crystal, space group, system, method, remark, result, observed
CuInSeS, I212121, at 300 K, DFT-r2SCAN, -, frequency ω at which the normalized cumulative κ_L of 100 nm grains reaches 50% 41 cm⁻¹; frequency ω at which the normalized cumulative κ_L of 100 nm grains reaches 90% 83 cm⁻¹, -
ZrMnO4, "P2_1/c, no. 14", -, WC, -, net magnetization 0.0 μB/atom, -
VPt3, "Pm-3m, no. 221", -, DFT-r2SCAN, -, average phonon frequency of the V atoms 203 cm⁻¹; average phonon frequency of the Pt atoms 123 cm⁻¹, -
Ta2NbMn9, "P1, no. 1", -, DFT-r2SCAN, -, electron occupation of the 5d subshell per tantalum atom 4.2; centroid of the occupied Ta 5d PDOS (E_F = 0) -2.27 eV; electron occupation of the 4d subshell per niobium atom 4.5; centroid of the occupied Nb 4d PDOS (E_F = 0) -2.14 eV; electron occupation of the 3d subshell per manganese atom 5.7; centroid of the occupied Mn 3d PDOS (E_F = 0) -2.78 eV, -
GdOs2, P63/mmc, -, DFT-r2SCAN, -, mean Bader atomic volume of gadolinium 15.4 Å³; mean Bader atomic volume of osmium 19.4 Å³, -
LaMgIr2Ge2, "P-3m1, no. 164", -, DFT-r2SCAN, "metallic, and in good metals electrons carry most of the heat", electronic thermal conductivity κ_e at room temperature estimated using the Wiedemann-Franz law 25 W/m·K; Pugh's ductility index (B/G) 5.64; longitudinal wave velocity 3.92 km s⁻¹; sound velocity v_T (shear mode) 1.49 km s⁻¹; Debye velocity 1.69 km s⁻¹; Debye temperature 188 K; theoretical minimum κ_L 0.54 W/m·K, -
Sb2SeTe2, P21/m, "sheet, 2 layers", HSE06+D3, -, cleavage energy 0.2 J/m², -
BiTeSe3, P21/m, holes, r²SCAN + spin-orbit coupling, "The undoped crystal's own electrons and holes change the coefficient by 10 μV/K or more up to 10²¹ per cm³ at 300 K, up to 10²¹ at 600 K and up to 10²¹ at 900 K, and the second set's often at heavier doping and lower temperature too. Those values, of which some even have their sign reversed, hang on the overlap, and on giving electrons and holes the same relaxation time. r2SCAN can close a real gap. HSE06 gives these bands no gap", thermoelectric power at 900 K and a carrier density of 1e+18 cm⁻³ -5 uV/K; thermoelectric power at 900 K and a carrier density of 1e+19 cm⁻³ -5 uV/K; thermoelectric power at 900 K and a carrier density of 1e+20 cm⁻³ -5 uV/K; thermoelectric power at 900 K and a carrier density of 1e+21 cm⁻³ -9 uV/K, -
CsCl-type CoSi, Pm-3m, "In substituting for Si, 1 in 16", PBEsol+DMFT, -, largest paramagnetic-state d-shell local moment at long times 0.194 μB; maximum equal-time d-shell moment 1.325 μB, -
Pb2PdCl6, "P2_1/c, no. 14", holes in the valence band, HSE06 + spin-orbit coupling, -, thermoelectric power at 900 K and a carrier density of 1e+18 cm⁻³ 754 uV/K; thermoelectric power at 900 K and a carrier density of 1e+19 cm⁻³ 556 uV/K; thermoelectric power at 900 K and a carrier density of 1e+20 cm⁻³ 357 uV/K; thermoelectric power at 900 K and a carrier density of 1e+21 cm⁻³ 160 uV/K, -
ZnInVF6, C2, -, r²SCAN+U, -, m*_h (5° off [10−1]) 2.6 m0; hole effective mass along b 6.8 m0; m*_h (10° off [101]) 21 m0, -
antifluorite lithium telluride, "Fm-3m, no. 225", -0.5% equibiaxial strain in (001), DFT-r2SCAN, -, ρ 3.426 g cm⁻³; mean distance to the closest neighbouring atom 2.813 Å; minimum distance from Li to its nearest neighbors 2.813 Å; longest Li bond length in the first coordination shell 2.813 Å; out-of-plane strain normal to (001) 0.318 %, "unstrained Li2Te (fluorite, Fm-3m): density = 3.39 g/cm³ (X-ray)"
Tm2Ni3B6, "Cmmm, no. 65", -, DFT-r2SCAN, -, intensity reflection coefficient at 450 nm 49 %; intensity reflection coefficient at 550 nm 52 %; intensity reflection coefficient at 633 nm 59 %; intensity reflection coefficient at 650 nm 59 %, -
TlInCdGeS4, "I222, no. 23", -, PET-MAD-S 1.6 (machine-learned potential), -, wavenumber of the lowest-lying optical phonon at the Brillouin zone centre (negative if imaginary) -30.87 cm⁻¹, -
BaHfSb2O8, C2/m, -, r²SCAN0, -, computed minimum direct energy gap 5.473 eV, -
CoRh5Al6, Immm, -, DFT-r2SCAN, -, formation energy from the elements -1.1 eV atom⁻¹, -
Ti10Ga6C, P-31m, -, DFT-r2SCAN, -, formation energy from the elements -0.6 eV atom⁻¹, -
Hf5Pt3, "I4/mcm, no. 140", "neutral missing Hf atom (v_Hf) (15-fold site), 32-atom host supercell", r²SCAN+SOC, -, density of electronic states g(E) within roughly 0.4 eV on either side of the Fermi level 0.880 states/eV per atom, -
HgCdSnS4, I-4, -, DFT-HSE06, -, "computed smallest direct band-gap energy E_g,dir 2.01 eV", -
SrCa2Sb2, "P-3m1, no. 164", -, r²SCAN+rVV10, -, E(VB) − E(VB−1) 0.37 eV, -
NaBS2 (sodium metathioborate), "R-3c, no. 167", -, DFT-r2SCAN, -, Pugh's ductility index (B/G) 3.22; longitudinal wave velocity 3.94 km s⁻¹; sound velocity v_T (shear mode) 1.85 km s⁻¹; Debye velocity 2.08 km s⁻¹; Debye temperature 226 K; theoretical minimum κ_L 0.57 W/m·K, -
monoclinic SrBiO3, -, CB electrons, r²SCAN + spin-orbit coupling, "The undoped crystal's own electrons and holes change the coefficient by 10 μV/K or more up to 10¹⁸ per cm³ at 600 K and up to 10¹⁹ at 900 K, and the second set's often at heavier doping and lower temperature too. Those values hang on the gap, and on giving electrons and holes the same relaxation time. r2SCAN usually makes a gap too narrow. HSE06 gives these bands a gap of 1.06 eV", (S²σ/τ)_max at room temperature 6.4 ×10¹⁰ W/(m K² s); (S²σ/τ)_max at T = 600 K 22 ×10¹⁰ W/(m K² s); (S²σ/τ)_max at T = 900 K 41 ×10¹⁰ W/(m K² s), -
LuCoIrGe2, I-4m2, +1.5% biaxial strain in the (001) plane, WC, -, density of electronic states g(E) within roughly 0.2 eV on either side of the Fermi level 0.549 states/eV per atom, -
YAgAu, "P4/nmm, no. 129", -, DFT-r2SCAN, -, average interband dielectric loss factor ε″ over the 800–2500 nm band 15, -
IrRhSi2, P21/m, 1 + 1 superlattice, DFT-r2SCAN, -, volume per atom 14 Å³/atom, -
Ni3Si (trinickel silicide), "P6_3/mmc, no. 194", -, DFT-r2SCAN, -, Re(ε) at 633 nm -9.3; ε″(633 nm) 20, -
Cu2CdO4, "I4_1/amd, no. 141", -, r²SCAN + spin-orbit coupling, -, valence-band spin splitting 0.00 meV; linear spin-splitting coefficient for holes 0.00 eV Å; spin-orbit-induced spin splitting in the conduction band 0.00 meV; k-linear conduction-band spin-splitting coefficient 0.00 eV Å, -
Li2TlInTe4, "I-4, no. 82", -, r²SCAN shifted to the HSE06 gap + spin-orbit coupling, -, computed E_onset − E_g 0.08 eV; direct absorption edge (α = 10 μm⁻¹) 2.02 eV; α at 589 nm (direct transitions only) 15 per μm; ideal solar cell efficiency for a 0.5 μm thick absorber with direct absorption only 29.8 %, -
ReO3-type uranyl oxide, -, -, r²SCAN+U, -, volume per atom 18 Å³/atom, volume = 17.82 Å³/atom (diffraction)
Ag2HgGeSe3S, "Cm, no. 8", "missing Se atom (v_Se), site 2a: 0.68 0 0.22", r²SCAN+rVV10 with HSE06 band edges, further charges may be stable, zero-phonon line (ZPL) for hole capture at q = +1 0.57 eV; Franck-Condon shift d_FC for capture of a hole by a center of charge +1 0.40 eV; average phonon energy for hole capture in charge state +1 13 meV; lower-bound estimate of the Huang–Rhys parameter S for hole trapping in charge state +1 30.4; classical activation barrier to radiationless hole capture at a centre of charge +1 0.02 eV, -
ordered LaNiSb0.5P0.5, "P-6m2, no. 187", -, DFT-r2SCAN, -, bulk modulus B_0 97 GPa, -
CoTiO3, R-3, "neutral O vacancy, O-rich", r²SCAN+U, -, net magnetic moment change Δμ 0.0 μB, -